Computed values

With r2SCAN meta-GGA, we obtain for Cs3InV2O8 (space group P-3m1) a density of 4.81 g/cm³, an energy above competing phases of 3 meV/atom and a cohesive energy of 5.00 eV/atom.
With r2SCAN meta-GGA, we obtain for L10 CdPd a density of 10.75 g/cm³, a cohesive energy of 3.05 eV/atom and a states at Fermi level of 0.23 per eV per atom.
Calculations on sulvanite-type TaCu₃S₄ with r2SCAN meta-GGA yield a density of 5.01 g/cm³, an energy above competing phases of -64 meV/atom and a cohesive energy of 4.65 eV/atom.
Calculations on a 2D sheet of BiSbGa₂Te₆ (space group #6) (2L) with SevenNet-0+D3(BJ) (machine-learned potential) yield a cleavage energy of 0.3 J/m2.
Calculations on HfZrC2 (space group P4/mmm) with r2SCAN meta-GGA yield a lowest optical phonon at the zone centre (negative if imaginary) of 179.3 cm⁻¹, a resistivity from phonons at 300 K (in the basal plane) of 16.82 μΩ cm, a resistivity from phonons at 300 K (along c) of 15.34 μΩ cm, an electron-phonon coupling constant λ of 0.183 and an electrons' mean free path at 300 K of 23.16 nm.
With G0W0 with spin-orbit coupling, we obtain for Pb₂NaIO₆ (space group #14) a computed band gap of 4.7 eV.
Calculations on ScYLa₂O₆ (space group #38) (at 5 GPa) with PET-MAD-S 1.6 (machine-learned potential) yield a volume of 14 Å³/atom.
With VASP (PBEsol), we obtain for Cu₂O:N (N_N = 10^16 cm⁻³, T_growth = 1100 °C, anion share = 1) a log10 of the holes per cm³ of 20.81, an acceptor level of 0.145 eV and a supersaturation of -0.169 eV.
Calculations on AlInP₂ (space group #115) ([100] axis strained by -3.6%, remaining dimensions unchanged) with HSE06@PBE yield a computed band gap of 2.0 eV. When In0.5Al0.5P (zincblende random alloy, F-43m) is measured, the smallest direct gap is 2.6 eV (film, low-temperature optical absorption).
With r2SCAN meta-GGA, we obtain for ZnBeEu₂Si₂ (space group #187) a volume of 21 Å³/atom.
With WC, we obtain for PdPtGe (space group I-4m2) a density of states within about 0.2 eV of the Fermi level of 0.276 states/eV per atom and a mean Fermi velocity of 9.777 10⁵ m/s.
With PET-OMat-S (machine-learned potential), we obtain for AlGaPSb (space group #25) ([010] axis strained by -3.6%, remaining dimensions unchanged) an energy relative to the unstrained cell of 12.77 meV/atom and a uniaxial stress, positive in tension of -4.543 GPa.
With r2SCAN meta-GGA, we obtain for AgMgY (space group #189) a share of sunlight that a flat surface absorbs of 34 %, a plasmonic quality −ε1/ε2 at 450 nm of 0.70, a reflectance at 450 nm of 58 % and a contrast of the reflectance between polarisations at 450 nm of 1 points.
With r2SCAN+rVV10, we obtain for NiHfS2 (space group P3m1) a volume of 17 Å³/atom.
Calculations on Be₃Cu₂Li (space group #191) with DFT (PBE) yield an energy of formation of 0.0 eV/atom.
Calculations on AlGa₂P₂Sb (space group #119) with DFT-LDA yield a bulk modulus of 78 GPa.
With r2SCAN+U+rVV10, we obtain for MnRbO₂ (space group #31) an energy of formation of -1.9 eV/atom.
With r2SCAN meta-GGA, we obtain for Zn₂SiO₄ (space group #121) an electronic permittivity of 3.03, a lowest optical vibration at Γ of 144 cm⁻¹ and a highest vibration at Γ, with the longitudinal shift of 1000 cm⁻¹.
Calculations on Ba₂SeCl₂ (space group #164) with PET-MAD, harmonic (on a structure that the potential relaxed and DFT didn't) yield a lowest optical phonon at Γ (negative if imaginary) by a learned potential of 61 cm⁻¹, a highest phonon at Γ without the LO shift by a learned potential of 172 cm⁻¹, a lowest phonon among the waves that double the cell (negative if imaginary) by a learned potential of 37 cm⁻¹, a most imaginary phonon (negative, or 0 if there is none) by a learned potential of 0 cm⁻¹, a top of the phonon spectrum by a learned potential of 198 cm⁻¹ and a mean phonon frequency by a learned potential of 111 cm⁻¹.
Calculations on Be4IBrF6 (space group Cm) with DD-r2SCANH with spin-orbit coupling yield a computed band gap of 8.1 eV.
With r2SCAN meta-GGA, we obtain for AuPd₂Fe (space group #123) a density of 12.80 g/cm³, an energy above competing phases of -21 meV/atom, a cohesive energy of 4.23 eV/atom and a states at Fermi level of 0.38 per eV per atom.
Calculations on MgSnAsP (space group I212121) with r2SCAN meta-GGA yield a density of 3.93 g/cm³, an energy above competing phases of 3 meV/atom and a cohesive energy of 3.22 eV/atom.
Calculations on NbKO₂ (space group #8) with HSE06 hybrid DFT yield a computed band gap of 1.9 eV.
Calculations on Ag ((001) biaxial strain, ε = +0.75%) with DFT (PBEsol) yield a density of states within about 0.2 eV of the Fermi level of 0.264 states/eV per atom, a mean Fermi velocity of 14.18 10⁵ m/s, a Drude plasma energy (mean over directions) of 9.175 eV, a Drude plasma energy (in the basal plane) of 9.174 eV, a Drude plasma energy (along c) of 9.178 eV and a resistivity times mean free path, ρλ (mean over directions) of 8.369 10⁻¹⁶ Ω m². Experimentally, unstrained Ag (Fm-3m) has a plasma energy of 8.9 eV (Drude fit to optical data), a plasma energy of 9.01 eV and a plasma energy of 9.2 eV (Drude plasma energy).